{"compound": "ordered In0.5Ga0.5S", "space_group": "R3m", "system": "atomically thin sheet, N = 4 layers", "method": "SevenNet-0+D3(BJ) (machine-learned potential)", "cleavage energy [J/m2]": 0.29}
{"compound": "Rb4Ra2SnAs4", "space_group": "Cc", "method": "HSE06", "theoretical least direct gap [eV]": 1.01, "theoretical band gap with spin-orbit coupling [eV]": 0.98}
{"compound": "hexagonal MoP", "system": "uniaxial strain ∥ [1-100]: +0.75%", "lab value": "unstrained MoP (P-6m2): volume 14.35 Å³/atom (diffraction)", "method": "PBEsol", "volume [Å³/atom]": 14.2}
{"compound": "AuCuSn2", "space_group": "P-3m1", "method": "PBEsol", "volume [Å³/atom]": 20.3}
{"compound": "LaAl2Ge2", "space_group": "P-3m1", "system": "+2% uniaxial strain along [0001]", "method": "PBEsol", "resistivity at 300 K [μΩ cm]": 22.5}
{"compound": "K4CrSe2Cl3", "space_group": "R-3m", "method": "r2SCAN", "density [g/cm³]": 2.90, "energy above competing phases [meV/atom]": 48, "cohesive energy [eV/atom]": 3.33}
{"compound": "PdSeS", "space_group": "Pca21", "method": "r²SCAN+rVV10", "density [g/cm³]": 5.87, "energy above competing phases [meV/atom]": 16, "cohesive energy [eV/atom]": 3.72}
{"compound": "Ba2Ru2HgAs2 (001)", "space_group": "P21/m", "method": "r²SCAN+rVV10", "surface energy [J/m2]": 0.52}